First-principles data

Q: What does BEEF-vdW give for a neutral Cu vacancy (V(Cu)) (11-fold site) in Cu2Te (space group Cmcm) (simulation box of 36 atoms)?
A: The DOS within ~0.4 eV of E_F is 0.417 states/eV per atom.

Task: estimate the the RPA on formation and cohesion (on r2SCAN's orbitals) result for TaVO4F2 (space group P1).
Answer: random-phase-approximation (RPA) formation energy -2.74 eV atom⁻¹

Task: estimate the r2SCAN+rVV10 result for Fm-3m RbI(110) on Pnma Rb2ZnCl4(010).
Answer: work of interfacial separation 0.303 J m⁻², shortest film–substrate distance 3.18 angstrom and interface dipole -0.104 eV

Q: What does DFT-r2SCAN give for Ba2Pd3Si5 (space group Ibam)?
A: The average volume per atom is 20 Å^3/atom.

Q: What does HSE06 on a learned potential's paths give for Zn migration by the interstitial mechanism in Zn2(TeO3)Br2 (space group Pccn) (charge: 2, path: the easiest)?
A: The E_m is 0.68 eV.

Q: What does DFT-r2SCAN give for a Li3MgGeP3(51-2) slab (space group Cm)?
A: The γ_surf is 0.7 J m⁻².

Task: estimate the r2SCAN+rVV10 result for Fr2KYbI6 (space group Fm-3m).
Answer: formation energy per atom -1.6 eV atom⁻¹

Q: What does r2SCAN+rVV10 give for Cs2Au2PaTe4 (space group C2/m)?
A: The E_hull is 18 meV per atom, the cohesive energy is 3.81 eV atom⁻¹, the D_calc is 7.00 g/cm³ and the SOC-corrected formation energy is -0.903 eV atom⁻¹.

Q: What does r2SCAN+rVV10 give for Rb2PtTeSe (space group Imm2)?
A: The m_e* (DOS) is 2.1 mₑ, the effective density of states at the conduction band edge at 300 K is 7.6e+19 cm^-3, the energy of the next conduction band above the lowest one is 2.01 eV, the hole effective mass is 1.2 mₑ, the hole density-of-states effective mass is 4.5 mₑ and the effective density of states in the valence band at 300 K is 2.4e+20 cm^-3.

Task: estimate the DFT-r2SCAN result for Ca2Al2Ge3 (space group C2/m).
Answer: volume-normalised absorption cross-section of a small spherical particle in water over 400–700 nm 8.5 μm²/μm³ and volume-normalised absorption cross-section of a small spherical particle in water over 700–1350 nm 4.8 μm²/μm³

Task: estimate the DFT-r2SCAN result for V4GaPb (space group P4/mmm) (lattice parameters set to V4GaGe values).
Answer: R(589 nm) 52.35 %, refractive index at 589 nm 3.909, 589 nm extinction coefficient 2.953, refractive index at 193 nm 1.612 and 193 nm extinction coefficient 2.351

Q: What does DFT-r2SCAN give for K2MgTiSi2 (space group P-4m2)?
A: The D_calc is 2.13 g/cm³, the energy relative to competing phases is 180 meV per atom and the cohesive energy is 3.07 eV atom⁻¹.

Q: What does DFT (LDA) give for a V4W5(110) slab (space group I4/mmm) (13.0 Å thick) (remark: doubtful: it includes the strain energy of another functional's geometry)?
A: The γ_surf is 3.4 J m⁻².

Task: estimate the DFT-r2SCAN result for Ag6Au2Zn (space group C2/m).
Answer: interband ε_2 at 3 eV 3.8 and interband ε_2 at 5 eV 3.8

Q: What does DFT-r2SCAN give for SrSc2TiS6 (space group C2/c)?
A: The average volume per atom is 24 Å^3/atom.

Task: estimate the Stillinger-Weber (force field) result for wurtzite CdTe (under an applied pressure of 4 GPa).
Answer: average volume per atom 31 Å^3/atom
Measurements on CdTe (F-43m) at ambient pressure find a volume of 34.01 Å³/atom (diffraction).

Task: estimate the v2-sregTM result for Y3Rh2AuIn3 (space group P-62m).
Answer: DOS within ~0.2 eV of E_F 0.635 states/eV per atom

Q: What does r2SCAN+rVV10 give for ScSbTe3 (space group Pnma)?
A: The effective hole mass parallel to b is 0.68 mₑ, the hole mass along the a-axis is 0.73 mₑ and the m*_h,∥c is 1.0 mₑ.

Q: What does r2SCAN shifted to the HSE06 gap give for CaRuVO6 (space group P-31c)?
A: The calculated excess of the optical onset over the energy gap is 0.07 eV, the direct absorption onset at α = 10 μm⁻¹ is 2.68 eV, the linear absorption coefficient (direct transitions, 589 nm) is 0.00 per μm and the η_max of an ideal 0.5 μm thick solar cell (direct transitions only) is 12.3 %.

Q: What does DFT-r2SCAN give for Sc8ZnC4 (space group C2/m)?
A: The net magnetization is 0.064 T and the electron spin polarisation at ε_F is 25 %.

Q: What does DFT-r2SCAN give for Mn3NiP2 (space group P-62m) (remark: the magnetic order is undecided)?
A: The net magnetic moment μ is 0.8 μ_B/atom.

Q: What does DFT-r2SCAN give for YRh2Ge2 (space group I4/mmm)?
A: The 298 K rms displacement ⟨u_c²⟩^(1/2) of yttrium atoms is 0.090 angstrom, the root mean square atomic displacement (Y, ⊥ c, 298 K) is 0.081 angstrom, the 298 K rms displacement ⟨u_c²⟩^(1/2) of rhodium atoms is 0.081 angstrom, the root mean square atomic displacement (Rh, ⊥ c, 298 K) is 0.062 angstrom, the 298 K rms displacement ⟨u_c²⟩^(1/2) of germanium atoms is 0.069 angstrom and the root mean square atomic displacement (Ge, ⊥ c, 298 K) is 0.072 angstrom.

Task: estimate the DFT-r2SCAN result for Y2MgAu3Zn4 (space group P-4m2).
Answer: second-order elastic constant C11 92.4 GPa, second-order elastic constant C12 93.7 GPa, second-order elastic constant C13 82.4 GPa, second-order elastic constant C33 136 GPa, second-order elastic constant C44 39.2 GPa and second-order elastic constant C66 46.2 GPa

Q: What does r2SCAN with HSE06's shift give for a-InSbTe (atomic ratio In:Sb:Te = 11:34:55) (remark: a learned potential made the glass)?
A: The refractive index at 1550 nm is 4.878.